Calculated properties

1. BaSrCuO3 (space group C2/m): r2SCAN+U mean Bader basin volume V$_{Bader}$ of Ba 23.2 Å3, mean Bader basin volume V$_{Bader}$ of Sr 16.4 Å3, mean Bader basin volume V$_{Bader}$ of Cu 12.4 Å3, mean Bader basin volume V$_{Bader}$ of O 14.1 Å3
2. CaHfN2 (space group R-3m): PBEsol calculated smallest direct band-gap energy E$_{g}$,dir 1.13 eV
3. Sr$_{2}$MgUS$_{5}$ (space group Cmc2$_{1}$, no. 36): r2SCAN E_above_hull 40 meV/atom, cohesion energy 4.89 eV/atom, crystallographic density D$_{x}$ 4.50 g/cc
4. Y$_{5}$BiP$_{4}$ (space group R$\bar{3}$m, no. 166): r2SCAN average interband contribution to Im(ε) in the 800–2500 nm range 12
5. Tl$_{2}$AgAuTe$_{2}$ (space group P$\bar{6}$m2, no. 187): r2SCAN+rVV10 interband ε$_{2}$ at 0.5 eV 7.8, interband ε$_{2}$ at 0.75 eV 5.8, interband ε$_{2}$ at 1 eV 4.9, interband ε$_{2}$ at 1.25 eV 4.6, interband ε$_{2}$ at 1.5 eV 4.6, interband ε$_{2}$ at 2 eV 9.1
6. WCo (space group P63/mmc): r2SCAN g(E$_{F}$) 0.53 per eV per atom
7. HfSnS$_{4}$ (space group P3m1, no. 156), +4.5% strain applied along the [1$\bar{1}$00] axis: r2SCAN+D3(BJ) E$_{strain}$ 18.03 meV/atom, σ$_{uniaxial}$ (tensile > 0) 5.507 GPa
8. alpha-Al$_{2}$O$_{3}$ (space group R$\bar{3}$c, no. 167), complex of a zirconium substitutional on aluminum and a zinc substitutional on aluminum: HSE06 E$_{b}$ (Fermi energy at the valence band edge, positive = bound) -0.17 eV, E$_{b}$ (Fermi energy at mid-gap, positive = bound) 0.72 eV, E$_{b}$ (neutral pair from neutral constituents, positive = bound) 5.84 eV
9. scrutinyite (PbO$_{2}$), -2.4% strain applied along the [100] axis: r2SCAN unit cell dimension a 4.936 angstrom, unit-cell edge length b 6.031 angstrom, c lattice constant 5.543 angstrom, crystallographic density D$_{x}$ 9.627 g/cc, avg. NN distance r$_{NN}$ 2.139 angstrom, d$_{min}$(Pb–first shell) 2.139 angstrom [measured: PbO2 (Pbcn): a = 4.948, b = 5.951, c = 5.497 Å (diffraction, on the paper's own axes); unstrained PbO2 (scrutinyite, Pbcn): density = 9.87 g/cm³]
10. WTiMo2Te8 (space group Pmm2): PBEsol+SOC DOS within ~0.4 eV of E$_{F}$ 0.490 states/eV per atom
11. cubic ZnS(110) covered by cubic ZnTe(110): r2SCAN+rVV10 separation work 0.166 J/m², shortest interatomic distance across the interface 3.57 angstrom, interface dipole barrier -0.0551 eV
12. La$_{4}$AmN$_{5}$ (space group I4, no. 79): r2SCAN g(E$_{F}$) 0.092 per eV per atom
13. Cs$_{2}$NaYCl$_{6}$ (space group Fm$\bar{3}$m, no. 225): r2SCAN+rVV10 n-type DOS effective mass 4.0 m₀, effective conduction band density of states (300 K) 2e+20 cm⁻³, energy distance from the lowest conduction band to the next 0.00 eV, effective mass of a hole (m*$_{h}$) 2.4 m₀, effective hole mass for density of states calculations 8.8 m₀, valence-band effective DOS at 300 K 6.6e+20 cm⁻³
14. NaBS$_{2}$O$_{8}$ (space group P2/c, no. 13), conduction electrons: HSE06 + spin-orbit coupling S (300 K, doping 1e+18 cm⁻³) -424 uV/K, S (300 K, doping 1e+19 cm⁻³) -232 uV/K, S (300 K, doping 1e+20 cm⁻³) -78 uV/K
15. a-N$_{13}$Si$_{87}$ (2.238 g/cm3): r2SCAN with HSE06's shift (remark: a learned potential made the glass; this method failed a lab check: refractive index) real part of the refractive index at 633 nm 3.865
16. CaO (space group P6$_{3}$/mmc, no. 194): r2SCAN E_above_hull 101 meV/atom, cohesion energy 5.58 eV/atom, crystallographic density D$_{x}$ 2.84 g/cc [measured: CaO (Fm-3m): cohesive energy = 1062 kJ/mol, or 5.503 eV per atom (standard enthalpy of atomization); CaO (lime, cubic, Fm-3m): density = 3.4 g/cm³]